Calculated properties

Formula; Symmetry; System; Method; Atomic volume [Å3/atom]; experimental value
C24H12I4N2; P-1; -; r2SCAN+rVV10; 13; volume 13.93 Å³/atom (293 K, diffraction)
Sc3InZr2N6; P-3m1; -; r2SCAN; 13; -
Na2MnF6; P-31m; ↑↓↑↓ spin stacking of (0001) planes; r2SCANh; 12; -
BaAg2MnBr8; P-1; -; r2SCAN+U+rVV10; 30; -
Sc2AgAl9; P4/mmm; -; r2SCAN; 17; -
ScMnRh2; P4/mmm; -; r2SCAN; 15; -
GeIBr; R-3m; -; HSE06+D3; 31; -
Sr4ZnO5; I4/mmm; -; PBEsol; 16; -
C12H12N2Te2; P-1; P = 1.5 GPa; rVV10; 10; C12H12N2Te2 (P-1) at ambient pressure: volume 11.63 Å³/atom (93 K, diffraction)
C34H30N2NiO12; P-1; -; r2SCAN+rVV10; 10; -
BeZn3S2Se2; Amm2; -; PET-OMat-S (machine-learned potential); 20; -
MgSn3C; Pm-3m; -; PBEsol; 21; -
TiW2NbC2; Pm; -; r2SCAN+rVV10; 13; -
Ir5Ni; P4/mmm; -2% equibiaxial strain in (110); BEEF-vdW; 14; -
Pb3SeS2; C2/c; -; r2SCAN+rVV10; 27; -
C6H11NO5; P1; +0.5% uniaxial strain along [010]; PET-OMAD-S+D3(BJ) (machine-learned potential); 8; unstrained C6H11NO5 (P1): volume 8.15 Å³/atom (150 K, diffraction)